NaCuAsO4 [P21/c] by DFT (r2SCAN) => formation energy -1.4 eV/atom
MgBi2Te4 [R-3m], strained +2.4% in shear between [0001] and [1-100] by rVV10 (remark: without LO-TO splitting) => highest zone-center phonon frequency 195 cm-1
Ti4InC2S [P-6m2] by DFT (r2SCAN) => electrons per atom (filled shells, Ti 3d) 2.8, band centre from the Fermi level (filled shells, Ti 3d) -2.66 eV, electrons per atom (filled shells, In 5s) 1.2, band centre from the Fermi level (filled shells, In 5s) -5.41 eV, electrons per atom (filled shells, In 5p) 2.3, band centre from the Fermi level (filled shells, In 5p) -2.75 eV
C4H4Li2O6 [C2221] by r2SCAN+rVV10 => shear modulus 13.8 GPa, Young's modulus 36.5 GPa, Poisson ratio 0.32, density 1.81 g/cm³, hydrostatic bulk modulus 29.6 GPa, universal anisotropy index 1.1
MoSb2O6 [P-1] by DFT (r2SCAN) => mean electron effective mass 1.40 m_e
Y3IrO6 [R-3] by DFT (r2SCAN) => strongest infrared line 411 cm-1, strongest infrared line's intensity 2215 km/mol, total infrared intensity 7640 km/mol, highest polar longitudinal frequency 647 cm-1
Na3CrN3 [Cmc21] by DFT (r2SCAN) => formation energy -0.5 eV/atom
HfFeGe [I4/mmm] by DFT (r2SCAN) => states at the Fermi level per eV per atom of its element (Hf 5d) 0.60, states at the Fermi level per eV per atom of its element (Fe 3d) 0.59, states at the Fermi level per eV per atom of its element (Ge 4s) 0.015, states at the Fermi level per eV per atom of its element (Ge 4p) 0.14
AgZn2AlS4 (101) surface [I-42m], outermost layer a half layer of Ag, subsurface S by DFT (r2SCAN) => filled surface states above valence top 0.20 eV, tensile surface stress averaged over directions -0.2 N/m
RbNa2GeF8 [P2/m] by DFT (r2SCAN) => energy above hull 32 meV/atom, cohesive energy 3.84 eV/atom, density 3.26 g/cm³
Pd3SbO8 [R-3m] by hybrid DFT (HSE06) => sizes of the largest moments within atomic spheres (Pd) 0.21 μB
ordered Pt3In0.5Al0.5 [P4/mmm] by MACE-MPA-0 (machine-learned potential) => lowest optical phonon at the zone centre (negative if imaginary) 66.89 cm⁻¹
NiIn2SnTe [P4/mmm] by r2SCAN+rVV10 => permittivity at 633 nm (ε1) 5.2, permittivity at 633 nm (ε2) 39
InAlSnF6 [Cm] by r2SCAN+rVV10 shifted to the HSE06 gap => onset of direct absorption at 1 per μm 4.43 eV, calculated onset above band gap 0.01 eV, onset of direct absorption at 10 per μm 4.68 eV, direct absorption at 589 nm 0.00 per μm, efficiency of an ideal solar cell 0.5 μm thick by direct absorption 0.0 %
ordered Rb0.5Na0.5Cu2Cl2I [Pm] by hybrid DFT (HSE06) => calculated smallest direct gap 3.366 eV
ordered ZnTe0.8Se0.2 [P3m1] by G₀W₀@r2SCAN (with r2SCAN's spin-orbit coupling added) => calculated least direct gap by G0W0 with spin-orbit coupling 1.50 eV, calculated excess of the least direct gap over the band gap by G0W0 with spin-orbit coupling 0.00 eV
TlCaO2Cl [P21/m] by DFT (r2SCAN) => hole mass (along b) 2.7 m_e, hole mass (along c) 3.7 m_e, hole mass (normal to the bc plane) 30 m_e
AlInP2(100) [zincblende (110)]/PbS(100) stack by r2SCAN+rVV10 with HSE06 band edges => valence offset (film less substrate) -0.486 eV, conduction offset (film less substrate) 1.26 eV
NiAu2GaO4 [P-3m1] by hybrid DFT (HSE06) => calculated band gap 0.0 eV
K4IrH6 [Im-3m] by DFT (r2SCAN) => field gradient's asymmetry (H) 0.00, quadrupole coupling size (H) 0.078 MHz, highest NQR line (H) 0.059 MHz
K3InO3 [P-1] by r2SCAN shifted to the HSE06 gap => onset of direct absorption at 1 per μm 3.45 eV, calculated onset above band gap 0.05 eV, onset of direct absorption at 10 per μm 3.99 eV, direct absorption at 589 nm 0.00 per μm, efficiency of an ideal solar cell 0.5 μm thick by direct absorption 1.4 %
YCo3B2 [P6/mmm] by PBEsol+DMFT => largest lasting moment of a d shell in the paramagnet 0.133 μB, largest instantaneous moment of a d shell 1.419 μB, mass enhancement of the quasiparticles 1.326
Hf2Zr4C3P3 [C2/c] by DFT (r2SCAN) => states at the Fermi level per eV per atom of its element (Hf 5d) 0.54, states at the Fermi level per eV per atom of its element (Zr 4d) 0.68, states at the Fermi level per eV per atom of its element (C 2p) 0.10, states at the Fermi level per eV per atom of its element (P 3p) 0.18
Ir3In2Al [P4/mmm], +2.4% biaxial strain in the (001) plane by r2SCAN+SOC => calculated band gap 0.0 eV
Sr2W3O10 [C2/m] by r2SCAN+U => energy above hull 86 meV/atom, density 7.60 g/cm³
Mg3In2S6 [R3] by r2SCAN+rVV10 and r2SCAN => electron Frohlich coupling 1.07, electron polaron binding 37 meV, electron polaron mass 0.34 m_e, hole Frohlich coupling 2.65, hole polaron binding 100 meV, mean longitudinal polar phonon 35 meV
FePtO4 [Cmmm] by r2SCAN+U => unscreened plasma energy of free electrons 2.40 eV, least unscreened plasma energy over polarisations 1.51 eV, lowest plasmon 1.09 eV, width of clear window above plasmon 0.00 eV, sunlight absorbed by an opaque piece 71 %, daylight through a 10 nm film 67 %
CdP2 [Pna21], -1% uniaxial strain along [010] by DFT (PBEsol) (remark: without LO-TO splitting) => highest zone-center phonon frequency 460 cm-1; vs experiment: unstrained CdP2 (P43212): highest zone-centre phonon = 465.7 cm⁻¹ (single crystal, infrared reflectance)
PdAg2 [P-3m1] by DFT (r2SCAN) => density of states within about 0.2 eV of the Fermi level 0.362 states/eV per atom
RbMnHP3O10 [C2] by r2SCAN+U => other spins edge below the valence band top 1.01 eV, other spins edge above the conduction band bottom 2.51 eV
Ta0.75Zr2.25AlC2 [P63/mmc], random alloy by DFT (r2SCAN) => formation energy -0.8 eV/atom
CrNi9Ga2 [P4/mmm] by DFT (r2SCAN) => elastic constant (C11) 282 GPa, elastic constant (C12) 163 GPa, elastic constant (C13) 165 GPa, elastic constant (C33) 279 GPa, elastic constant (C44) 133 GPa, elastic constant (C66) 131 GPa